Computed values

Within r²SCAN + spin-orbit coupling, YNb$_{2}$Fe$_{9}$ (space group R-3m) is found to have a κ (magnetic hardness) of 0.45, an upper bound on (BH)_max of 308 kJ/m³ and a spin magnetisation of 1.27 T.

antiperovskite Mn$_{3}$IrN (space group Pm-3m) was studied in r2SCAN meta-GGA, where its V/N equals 12.1 Å3/atom. When Mn3IrN (Pm-3m) is measured, the volume is 11.98 Å³/atom (diffraction).

Within r²SCAN+rVV10, RbBiMgTe3 (space group P21/m) is found to have an effective mass of electrons of 0.29 mₑ.

A selenium dopant on a bromine site (3-fold site) in Cs$_{3}$Li$_{2}$Br$_{5}$ (space group Cm) (substitution level 1/15) was studied in BEEF-vdW, where its net magnetic moment of the simulation cell (spin only) equals 1.002 μ_B and its highest spin moment of any atom equals 0.480 μ_B.

a (01-18)-oriented Sc$_{2}$HfB$_{4}$N surface (space group R-3m) was studied in r2SCAN meta-GGA, where its work function Φ equals 3.59 eV.

Within PET-OMat-S (machine-learned potential), Mg2SeTe (space group P4/mmm) is found to have a formation enthalpy of -0.97 eV/atom.

A gold dopant on a palladium site in Pd$_{2}$Cu$_{3}$ (space group C2/m) (substitution level 1/12) was studied in MS-B86bl (remark: doubtful: it includes the strain energy of another functional's geometry), where its substitution energy equals 0.02 eV.

YSc$_{7}$In$_{24}$S$_{48}$ (space group R3) was studied in r²SCANh, where its magnetic moment equals 0.00 μB per atom.

WSeS (tungsten sulfoselenide) (space group P-6m2) was studied in r²SCAN+rVV10, where its gravimetric heat capacity (T = 300 K) equals 0.226 J/g·K.

Within r²SCAN+rVV10, C$_{24}$H$_{24}$O$_{2}$S$_{6}$ (space group P-1) is found to have a B$_{0}$ of 12 GPa.

Within optB88-vdW, neutral sulfur on the selenium site (site 2 of 5) in a sheet of Hf$_{2}$TaSSe$_{5}$ (27-atom simulation cell, with respect to the elemental phases) (remark: doubtful: it includes the strain energy of another functional's geometry) is found to have a defect formation energy of -0.66 eV.

a ZrW$_{2}$(110)/NiSi$_{2}$(110) junction was studied in r²SCAN+rVV10, where its work of separation per unit area equals 4.34 J/m2, its shortest interatomic distance across the interface equals 2.45 angstrom and its interfacial contact potential equals -0.55 eV.

Sc2VO5 (space group P1) was studied in r²SCAN+U, where its G equals 77 GPa and its tensile modulus equals 202 GPa.

Within r2SCAN meta-GGA, CuAl$_{4}$ (space group I4/m) is found to have a DOS(E$_{F}$) of 0.33 per eV per atom.

Mn$_{2}$CoB$_{2}$ (space group P4/mbm) was studied in r2SCAN meta-GGA, where its free-carrier plasma energy without interband screening equals 3.25 eV, its energy of the lowest plasmon mode equals 23.52 eV, its solar absorptance α$_{s}$ (opaque) equals 43 %, its daylight transmittance of a 10 nm film equals 23 %, its spectral width of the indefinite-permittivity range equals 0.00 eV and its mean imaginary part of the interband dielectric function from 800 to 2500 nm equals 41.

C$_{19}$H$_{14}$F$_{6}$N$_{2}$ (space group P-1) (at p = 0.5 GPa) was studied in HSE06+D3, where its V/N equals 9.8 Å3/atom. In the lab, C19H14F6N2 (P-1) at ambient pressure shows a volume of 10.38 Å³/atom (90 K, diffraction).

Within r²SCAN with HSE06 band edges, N on O's site in Sr2ZnWO6 (space group P21/c) (site 4e at 0.27 0.72 0.03) (remark: The perfect crystal gains by a distortion that a defect or a carrier set off in another calculation, so it is probably unstable at 0 K, and these numbers are for the undistorted form) is found to have a full width at half maximum of the emission band at room temperature for electron capture at charge 0 of 0.75 eV.

Within AM05, NaMgYI$_{6}$ (space group P312) is found to have an effective mass of electrons of 0.78 mₑ.

C$_{9}$H$_{13}$FN$_{6}$O$_{3}$ (space group P-1) was studied in r²SCAN+rVV10 shifted to the HSE06 gap, where its refractive index at 589 nm in a direction 44° from the b axis equals 1.48, its refractive index at 589 nm for light polarized at 39° to a equals 1.85 and its principal refractive index at 589 nm (axis inclined 31° to c) equals 2.00.

BaSr$_{2}$Ca$_{2}$Ge$_{2}$N$_{6}$ (space group C2/m) was studied in r2SCAN meta-GGA, where its volumetric mass density equals 4.70 g/cm³, its decomposition energy ΔE$_{d}$ (compound minus competing phases) equals -13 meV per atom and its cohesive energy E$_{c}$ equals 4.43 eV/atom.

Within TPSS, NiAs-type magnesium telluride (space group P6$_{3}$/mmc) (+4.5% equibiaxial strain in (0001)) is found to have an effective mass of electrons of 0.28 mₑ.

TiFeAl$_{5}$ (space group P4/mmm) was studied in r2SCAN meta-GGA (remark: metallic, and in good metals electrons carry most of the heat), where its bulk/shear modulus ratio equals 1.41, its longitudinal wave velocity equals 7.65 km/s, its S-wave velocity V$_{S}$ equals 4.62 km/s, its mean sound velocity v$_{m}$ equals 5.10 km/s, its θ$_{D}$ equals 612 K and its minimum lattice thermal conductivity equals 1.5 W/(m K).

HgMnTeO$_{6}$ (space group P312) was studied in r²SCAN + spin-orbit coupling, where its magnetocrystalline anisotropy K equals 0.034 MJ/m³, its magnetocrystalline anisotropy energy equals 0.023 meV per magnetic atom and its spin magnetisation equals 0.31 T.

Ga2NbO5 (space group Cc) was studied in r2SCAN meta-GGA, where its V/N equals 11.8 Å3/atom.

A potassium vacancy in K$_{5}$AgO$_{2}$S (space group P4/mmm) (Wyckoff position 1a (0, 0, 0)) was studied in r²SCAN+rVV10 with HSE06 band edges (remark: further charges may be stable), where its number of unpaired electrons per defect of charge 0 equals 1 and its number of unpaired electrons per defect of charge -1 equals 0.00.

A (11-1)-oriented surface of FeSbO$_{4}$ (iron antimonate) (space group P2/c) (slab: large) was studied in the study of adsorption in HSE06 (starting from r²SCAN's structures), where its E$_{ads}$ of OH (HSE06) equals 1.41 eV.

Within r²SCAN+rVV10 with HSE06 band edges, monolayer PtTe$_{2}$/Tl(0001) (remark: this method failed a lab check: a barrier's change between two contacts, against spectra) is found to have an electron barrier height of 0.545 eV and a hole barrier height of 0.107 eV.

Within r2SCAN meta-GGA, MgAgAs-type hafnium nickel tin is found to have a V/N of 18.7 Å3/atom. In the lab, it shows a volume of 18.77 Å³/atom (diffraction).

Within r2SCAN meta-GGA, Mg$_{4}$BeSi$_{5}$F$_{30}$ (space group P1) is found to have a B$_{0}$ of 39 GPa.

SrCaB5O9Cl·H2O (space group P1) was studied in r2SCAN meta-GGA, where its effective e$_{33}$ along the optimum direction equals 1.02 C/m², its maximum longitudinal piezoelectric strain coefficient equals 9.8 pC/N, its maximum shear piezoelectric coefficient d equals 18.6 pC/N, its abs(d$_{h}$) equals 6.5 pC/N, its largest longitudinal piezoelectric voltage constant equals 111 mV m/N and its maximum k_t² equals 10.0 %.

Within r2SCAN meta-GGA, PbCdSSe (space group P6$_{3}$mc) (at the lattice parameters of HgCdSSe) is found to have a lowest ω$_{opt}$(Γ) (< 0 if imaginary) of -36.96 cm⁻¹.

CuMoO4 (space group C2/c) was studied in r²SCAN+U, where its magnetic moment equals 0.00 μB per atom.